Computed values

| crystal | symmetry | system | functional | remark | result | experimental value |
|---|---|---|---|---|---|---|
| half-Heusler ZnLiN | - | +3% biaxial strain parallel to (111), zero out-of-plane strain | PET-OMAD-S+D3(BJ) (machine-learned potential) | - | E_strained − E_unstrained 15.20 meV/atom; average in-plane normal stress (+ tensile, − compressive) 8.251 GPa | - |
| AlPt5P | P4/mmm | - | PBEsol | - | atomic volume 14.8 Å3/atom | - |
| LiCaAs | P63/mmc | - | r2SCAN+rVV10 | - | formation energy per atom -1.21 eV per atom | - |
| Sn2CdLi4S7 | Cc | - | HSE06 with spin-orbit coupling | - | E_g,dir − E_g (HSE06+SOC) 0.00 eV; decrease in the HSE06 bandgap on including SOC 0.02 eV | - |
| Ti6ScGe | P-6m2 | - | r2SCAN | - | net spin moment 0.01 Bohr magnetons per atom | - |
| Co3TaLi4O8 | R-3m | uniaxially strained by -1.5% along [0001] | PBEsol | - | atomic volume 8.9 Å3/atom | - |
| B20 RuGe | P213 | at 3 GPa | CHGNet 0.3.0 (machine-learned potential) | - | atomic volume 14.2 Å3/atom | - |
| BaGeN2 | I-42d | - | r2SCAN | - | hole effective mass in the heaviest direction 1.34 m0; energy separation to the next band at the valence band maximum 0.52 eV; smallest direct gap between the first and second conduction bands near the band edge 0.00 eV; minimum splitting between the top two valence bands near the VBM 0.00 eV; splitting between the spin-up and spin-down conduction band minima 0.00 eV; splitting between the spin-up and spin-down valence band maxima 0.00 eV | - |
| CuB2AsS2 | I-4m2 | - | r2SCAN | - | formation energy per atom -0.24 eV per atom | - |
| Ni2LaB2C | I4/mmm | - | r2SCAN | - | D_calc 6.90 g/cm3; decomposition energy (negative if stable) 3 meV/atom; cohesive energy 6.01 eV per atom; D(E_F) 0.36 per eV per atom | - |
| A15 CoV3 | - | - | r2SCAN | without LO-TO splitting | highest-frequency Γ mode without LO–TO splitting 379 cm-1 | - |
| zinc-blende MnTe | - | - | r2SCAN+rVV10 | - | D_calc 4.91 g/cm3; decomposition energy (negative if stable) 17 meV/atom; cohesive energy 3.52 eV per atom | MnTe (P63/mmc): cohesive energy = 585 kJ/mol (heats of formation); MnTe (hexagonal, P63/mmc): density = 6.2 g/cm³ |
| ReCoO4 | Cmmm | - | r2SCAN+U+rVV10 | - | calculated smallest direct band-gap energy E_g,dir 1.37 eV | - |
| RuNa2SbO6 | R-3 | - | r2SCAN | - | D_calc 4.81 g/cm3; decomposition energy (negative if stable) 1 meV/atom; cohesive energy 4.39 eV per atom | - |
| TiBr2 | Fm-3m | - | PBEsol | without LO-TO splitting | highest-frequency Γ mode without LO–TO splitting 161 cm-1 | - |
| HgBaO2 | R-3m | - | r2SCAN+rVV10 | - | net spin moment 0.00 Bohr magnetons per atom | - |
| C3H3S2I | P-1 | - | r2SCAN+D4 | - | atomic volume 17.2 Å3/atom | - |
| CsRbNb2Cl6 | Fm-3m | - | r2SCAN | - | D_calc 3.77 g/cm3; decomposition energy (negative if stable) 193 meV/atom; cohesive energy 3.83 eV per atom | - |
| α-GeTe | R3m | -0.75% biaxial strain in the (0001) plane | PBEsol | - | atomic volume 26.0 Å3/atom | unstrained GeTe (Fm-3m): volume = 27.27 Å³/atom (diffraction) |
| Ru2TiSc | P4/mmm | - | PBEsol | - | S-wave velocity of the polycrystalline material 3.320 km s⁻¹; θ_D from the mean sound velocity 448.4 K | - |
| CoBa3N3 | P6_3/m | - | PBEsol | - | max. atomic moment 0.59 Bohr magnetons; saturation magnetization 0.00 T; abs(P(E_F)) 0.0 %; energy of the lowest non-ferromagnetic order relative to the ferromagnetic state -17 meV per magnetic atom | - |
| SnSb2Se2Te2 | R3m | sheet, 2 layers | vdW-DF-cx | doubtful | work function φ 4.17 eV | - |
| CaNi2P2 | I4/mmm | - | r2SCAN | - | electrical resistivity at 300 K 14.1 μΩ cm | - |
| NaSiAs | P6_3mc | - | r2SCAN | - | net spin moment 0.00 Bohr magnetons per atom | - |
| Ga2LaI5 | P2_1/m | - | r2SCAN+rVV10 | or more | m*_e along the heaviest axis 50 m0; hole effective mass in the heaviest direction 50 m0 | - |
| Ti3Mo2In | P4/mmm | - | r2SCAN | - | D_calc 7.36 g/cm3; decomposition energy (negative if stable) 36 meV/atom; cohesive energy 4.82 eV per atom; D(E_F) 0.81 per eV per atom | - |
| Ra2SrWO6 | C2/m | - | r2SCAN | - | net spin moment 0.00 Bohr magnetons per atom | - |
| Ge2P2S6 | Pc | start: r²SCAN | G₀W₀@r2SCAN | - | G0W0-corrected r2SCAN minimum direct band gap 3.35 eV; E_g,dir − E_g (G0W0 on r2SCAN) 0.07 eV | - |
| RuIrAgTi | P3m1 | - | PBEsol | - | formation energy per atom 0.08 eV per atom | - |
| CdCaI4 | P2/m | 2D slab, 3-layer slab | PBE+D3(BJ) | - | cleaving energy 0.22 J/m2 | - |
| La2Se3 | P-3m1 | - | PET-OMat-S (machine-learned potential) | - | atomic volume 30.5 Å3/atom | - |
| As2Se3 | C2 | - | HSE06 | - | calculated E_gap 1.08 eV | As2Se3 (amorphous): optical gap = 1.7 eV (optical absorption edge) |